Q: What does DFT-r2SCAN give for RuRh$_{5}$Ga$_{6}$ in Immm, No. 71?
A: The E above hull is 0.0 meV per atom, the cohesion energy is 4.91 eV per atom, the density of states at the Fermi energy is 0.17 per eV per atom, the unrenormalized Sommerfeld coefficient γ$_{0}$ is 4.8 mJ/(mol K²) and the crystallographic density D$_{x}$ is 10.6 g cm⁻³.

Task: estimate the PBEsol+DMFT result for RhCu in R$\bar{3}$m, No. 166.
Answer: Sommerfeld coefficient 7.948 mJ/(mol K²)

Q: What does r2SCAN+rVV10 give for K$_{3}$AuI in P2$_{1}$/m, No. 11?
A: The E above hull is 66 meV per atom, the cohesion energy is 2.33 eV per atom, the density of states at the Fermi energy is 0.24 per eV per atom, the unrenormalized Sommerfeld coefficient γ$_{0}$ is 2.85 mJ/(mol K²), the crystallographic density D$_{x}$ is 3.60 g cm⁻³ and the spin-orbit-corrected formation energy per atom is -0.711 eV per atom.

Task: estimate the PBEsol+DMFT result for the (101) surface of Ba2TmCu3O6 in P4/mmm (3.6 Å film).
Answer: Sommerfeld coefficient 64.01 mJ/(mol K²)

Task: estimate the r2SCAN+U, quasi-harmonic to first order, at constant pressure, with the electrons' part, if any result for Mn$_{5}$O$_{8}$ in C2/m, No. 12.
Answer: C$_{p}$(300 K) from r2SCAN+U 239 J/(mol K)

Q: What does PBEsol+DMFT give for ScMnSi in Pnma, No. 62?
A: The Sommerfeld coefficient is 40.26 mJ/(mol K²).

Q: What does DFT-r2SCAN give for kingstonite (Rh3S4) in C2/m?
A: The E above hull is 0.0 meV per atom, the cohesion energy is 4.64 eV per atom, the density of states at the Fermi energy is 0.21 per eV per atom, the unrenormalized Sommerfeld coefficient γ$_{0}$ is 3.43 mJ/(mol K²) and the crystallographic density D$_{x}$ is 6.48 g cm⁻³.

Task: estimate the DFT-r2SCAN result for Sr2Mg2P3 in C2/m.
Answer: C$_{V}$,m at 50 K 37.8 J/(mol K), C$_{V}$,m at 100 K 94.5 J/(mol K), C$_{V}$,m at 200 K 144.2 J/(mol K), C$_{V}$,m at 298 K 159.6 J/(mol K), C$_{V}$,m at 600 K 170.8 J/(mol K) and C$_{V}$,m at 1000 K 172.9 J/(mol K)

Q: What does DFT-r2SCAN give for Sr$_{6}$BiO$_{8}$ in Fm$\bar{3}$m, No. 225?
A: The E above hull is 34 meV per atom, the cohesion energy is 5.01 eV per atom, the density of states at the Fermi energy is 0.20 per eV per atom, the unrenormalized Sommerfeld coefficient γ$_{0}$ is 6.9 mJ/(mol K²), the crystallographic density D$_{x}$ is 5.33 g cm⁻³ and the spin-orbit-corrected formation energy per atom is -2.594 eV per atom.

Task: estimate the DFT-r2SCAN result for Sr2Cu3InGa4 in P-4m2.
Answer: E above hull 65 meV per atom, cohesion energy 3.25 eV per atom, density of states at the Fermi energy 0.40 per eV per atom, unrenormalized Sommerfeld coefficient γ$_{0}$ 9.5 mJ/(mol K²) and crystallographic density D$_{x}$ 6.34 g cm⁻³

Q: What does DFT-r2SCAN give for Nb$_{4}$Cr$_{3}$Ru in Pmmm, No. 47?
A: The E above hull is 126 meV per atom, the cohesion energy is 5.31 eV per atom, the density of states at the Fermi energy is 0.56 per eV per atom, the unrenormalized Sommerfeld coefficient γ$_{0}$ is 10.56 mJ/(mol K²) and the crystallographic density D$_{x}$ is 8.65 g cm⁻³.

Q: What does r2SCAN+rVV10 give for Al$_{0.75}$Ti$_{0.25}$O$_{1.625}$ glass (remark: a learned potential made the glass)?
A: The vibrational entropy (300 K) is 1.66 k_B per atom and the phonon zero-point energy is 86.9 meV per atom.

Task: estimate the DFT-r2SCAN result for FePdOTe in P4/nmm.
Answer: E above hull 183 meV per atom, cohesion energy 4.19 eV per atom, density of states at the Fermi energy 0.47 per eV per atom, unrenormalized Sommerfeld coefficient γ$_{0}$ 4.44 mJ/(mol K²), crystallographic density D$_{x}$ 7.52 g cm⁻³ and spin-orbit-corrected formation energy per atom -0.719 eV per atom

Task: estimate the PBEsol+DMFT result for Mn$_{6}$O in P$\bar{3}$1m, No. 162.
Answer: Sommerfeld coefficient 37.639 mJ/(mol K²)

Task: estimate the r2SCAN+rVV10 result for CuMnP$_{2}$S$_{6}$ in C2, No. 5.
Answer: vibrational entropy S$_{vib}$ at T = 50 K 34 J/(mol K), vibrational entropy S$_{vib}$ at T = 100 K 94 J/(mol K), vibrational entropy S$_{vib}$ at T = 200 K 201 J/(mol K), vibrational entropy S$_{vib}$ at T = 298 K 282 J/(mol K), vibrational entropy S$_{vib}$ at T = 600 K 442 J/(mol K) and vibrational entropy S$_{vib}$ at T = 1000 K 566 J/(mol K)

Task: estimate the DFT-PBEsol result for C in Fd-3m.
Answer: average linear thermal expansion coefficient at 300 K 1.033 ppm/°C, Grüneisen coefficient at a temperature of 300 K 0.753, heat capacity C$_{p}$ at 300 K 6.296 J/(mol K) and entropy at 298.15 K 2.351 J/(mol K)
Experimentally, it has a linear thermal expansion coefficient of 1 10⁻⁶/K (diamond, 300 K, type IIa), a Grüneisen parameter of 1.1 (diamond, 298 K, from expansion), a heat capacity of 6.23 J/(mol K) (diamond, 298 K) and a standard entropy of 2.38 J/(mol K) (298.15 K, evaluated compilation).